Simulation summary

β-Cu2P2O7, at a pressure of 3 GPa | DFT-PBE | magnetic moment 0.00 μB/atom
TlCrO2 [R-3m] | DFT-PBEsol | maximum atomic magnetic moment μ_max 2.17 Bohr magnetons | saturation magnetisation μ_0M_s 0.55 T | magnitude of the spin polarisation P at the Fermi energy 86 %
Y2TeSe3 [Imm2], wavelength: 633, thickness: 10 | r2SCAN, for the best-conducting or the mean polarisation | lowest plasmon energy (best-conducting or mean polarization) 2.45 eV
AgP2BiSe6 [R-3], ultrathin sheet, 2-layer | r2SCAN+D3(BJ) | cleaving energy 0.31 J m-2
Bi4S3Se3 [C2/m], sheet, 2 layers | SevenNet-0+D3(BJ) (machine-learned potential) | cleaving energy 0.36 J m-2
LaPt5 [P6/mmm] | DFT (r2SCAN) | current spin polarisation (positive for majority spin) 0.0 % | ħω_p (minimum over directions) 4.20 eV | largest principal plasma frequency 6.12 eV | ρ × λ 11.0 10⁻¹⁶ Ω m² | best-axis resistivity scaling figure of merit ρ_0 × λ 7.2 10⁻¹⁶ Ω m² | resistivity scaling figure of merit ρ_0 × λ (worst axis) 14.8 10⁻¹⁶ Ω m²
RhAsTe [P213] | DFT (r2SCAN) | magnetic moment 0.00 μB/atom
CdCl2 [R-3m], +2.4% uniaxial deformation along [11-20] | PBE+D3(BJ) | length of lattice vector c 17.33 Å | theoretical density 4.026 g cm⁻³ | mean NN distance 2.636 Å | min. Cd–1NN distance 2.636 Å | longest Cd–X distance (X = first-shell neighbor) 2.674 Å | average transverse strain -0.799 % [expt.: unstrained CdCl2 (R-3m): density = 4 g/cm³ (298 K); unstrained CdCl2 (hexagonal, R-3m): a = 3.854, c = 17.46 Å]
Zn3F7 [I-4m2] | r2SCAN+rVV10 | ΔE_f -2.30 eV per atom
CsCl-type MgY, +2.4% uniaxial deformation along [110] | DFT (r2SCAN) (remark: without LO-TO splitting) | top zone-centre optical mode 232 cm-1
hexagonal ZnS | DFT-PBEsol | lowest optical phonon frequency at Γ (imaginary shown as negative) 68.96 cm-1 | mean phonon thermal conductivity κ_ph at a temperature of 300 K 43.11 W/mK | κ_ph(300 K) perpendicular to the c axis 43.18 W/mK [expt.: ZnS (phase not stated): thermal conductivity = 27 W/(m K) (grade ZnS(m)); ZnS (wurtzite, P63mc): thermal conductivity = 27 W/(m K) (in the basal plane)]
CdZnCl4 [C2/m] | PBEsol+D3(BJ) (remark: without LO-TO splitting) | top zone-centre optical mode 257 cm-1
Ge2SSe, ultrathin sheet, biaxial in-plane strain ε = -2% | HSE06@PBE | ionization energy 4.14 eV
BaCu2O3 [Cmmm] | r2SCANh | E_g (r2SCANh) 2.25 eV | minimum direct gap minus fundamental gap from r2SCANh 0.46 eV
La3Th2Sn3C [P63/mcm] | r2SCAN+rVV10 | theoretical density 7.93 g cm⁻³ | cohesive energy E_c 5.51 eV per atom | N(E_F) 0.53 per eV per atom
bcc K | DFT-PBEsol (remark: doubtful) | V/N 70.7 Å³ per atom [expt.: volume = 75.62 Å³/atom (diffraction)]
YTaO4 [I41/amd] | DFT-PBEsol | ΔE_f -3.22 eV per atom [expt.: YTaO4 (M' monoclinic, P2/c): formation enthalpy = -2067 kJ/mol (powder, 298 K, oxide melt solution calorimetry with literature oxide enthalpies)]
W2Ta3 [Fmmm], neutral antisite Ta on the W sublattice (Ta_W), 35-atom supercell | DFT-PBEsol | density of states within about 0.4 eV of the Fermi energy 0.882 states/eV per atom
CdMnOF2 [Cc] | r2SCAN+U | maximum atomic magnetic moment μ_max 4.10 Bohr magnetons | saturation magnetisation μ_0M_s 0.00 T | energy gain of the FM state over the most stable alternative spin configuration -33.1 meV per magnetic atom
HgZnAs [F-43m] | PET-OMat-S (machine-learned potential) | lowest optical phonon frequency at Γ (imaginary shown as negative) 40.03 cm-1
HgSe [P63/mmc] | DFT (LDA) | V/N 22.8 Å³ per atom [expt.: HgSe (F-43m): volume = 28.15 Å³/atom (diffraction)]
CFI polymorph of SiO2 under 4 bar at 455 K | PBE-D3(BJ) | framework energy above the quartz analogue 9.08 kJ/mol per T
Li2GeSeS2 [Cmc21], temperature: 300 | Boltzmann equation in PET-MAD, on a structure that the potential relaxed and DFT didn't | off-diagonal fraction κ_OD/κ_L at 300 K (phonon Boltzmann transport, MLFF) 2 % | 4ph share of the total scattering rate of heat-carrying phonons at 300 K (phonon BTE with an ML potential) 15 % | phonon mean free path at 50% cumulative lattice thermal conductivity at 300 K (BTE, machine-learning potential) 62.4 nm
6H-SiC [P63mc] | TPSS (remark: doubtful: it includes the strain energy of another functional's geometry) | relative energy vs. the sphalerite-type polymorph -0.52 meV/atom